Within GW (G₀W₀@r2SCAN), Pb₅Zr₄TiO₁₅ (No. 8) is found to have a computed band gap of 4.6 eV.
Ti₂V₂Ni (No. 139) was studied in r2SCAN meta-GGA, where its computed band gap equals 0.0 eV.
RaAg₂SiSe₄ (001) (No. 23) (film thickness 8.4 Å) was studied in HLE16, where its computed band gap equals 2.4 eV.
ordered In₀.₁₂₅Al₀.₈₇₅Sb (No. 5) was studied in HSE06 with spin-orbit coupling, where its computed band gap equals 1.5 eV.
Ge₂Te₃ (No. 12) was studied in r2SCAN+rVV10, where its computed band gap equals 0.8 eV.
Ba3VSe5 (P-3c1) was studied in HSE06 hybrid DFT, where its computed band gap equals 0.5 eV.
WRh (110) (No. 123) (film thickness 9.7 Å) was studied in PBEsol+DMFT, where its computed band gap equals 0.0 eV. Experiment gives bulk WRh (phase not stated) a band gap of 0 eV (a metal, no gap).
CaNiSnO(PO₄)₂ (No. 62) was studied in r2SCAN+U, where its computed band gap equals 3.5 eV.
Within HSE06 hybrid DFT, Li₆BeZrF₁₂ (No. 141) is found to have a computed band gap of 8.7 eV.
Within HSE06 hybrid DFT, Lu₄Hf₃O₁₂ (No. 2) is found to have a computed band gap of 6.1 eV.
Ba₃CaLa₂Cu₆O₁₃ (No. 8) was studied in HSE06 hybrid DFT, where its computed band gap equals 2.5 eV.
Within GW (G₀W₀@HSE06), rock-salt CsBr is found to have a computed band gap of 7.2 eV. Measurements on CsBr (Pm-3m) find a band gap of 7.3 eV.
Within HSE06 hybrid DFT, NiSbAsO₆ (No. 163) is found to have a computed band gap of 4.0 eV.
Ag₂HgI₄ (No. 111) was studied in HSE06 hybrid DFT, where its computed band gap equals 2.0 eV. In the lab, Ag2HgI4 (I-4) shows a band gap of 2.45 eV (nanostructure, diffuse reflectance).
Ga₃AlBP₅ (No. 160) was studied in HISS, where its computed band gap equals 2.0 eV.
Within HSE06 hybrid DFT, CuCdAlS3 (Cm) is found to have a computed band gap of 1.9 eV.
Ag₃AuSn₄Sb₄ (No. 215) was studied in HSE06 hybrid DFT, where its computed band gap equals 0.0 eV.
ScAu4Zn (P-1) was studied in HSE06 hybrid DFT, where its computed band gap equals 0.0 eV.
KLi₂CrH₆ (No. 58) was studied in HSE06 hybrid DFT, where its computed band gap equals 3.9 eV.
Within r2SCAN meta-GGA, LaNiPt₃B (No. 191) is found to have a computed band gap of 0.0 eV.
Within DFT (PBEsol), alpha-AgGaO₂ (No. 166) (applied [1-100]–[11-20] shear of +4.5%) is found to have a computed band gap of 0.6 eV. Experiment gives unstrained AgGaO2 (R-3m) an optical gap of 2.4 eV (powder, optical onset).
Within HSE06 hybrid DFT, C₄H₁₁NO₂ (No. 14) is found to have a computed band gap of 6.9 eV.
Within SCAN, antiperovskite Lu3AlC (Pm-3m) is found to have a computed band gap of 0.0 eV.
Within r2SCAN meta-GGA, K₂La₂Zr₃O₁₀ (No. 14) is found to have a computed band gap of 4.2 eV.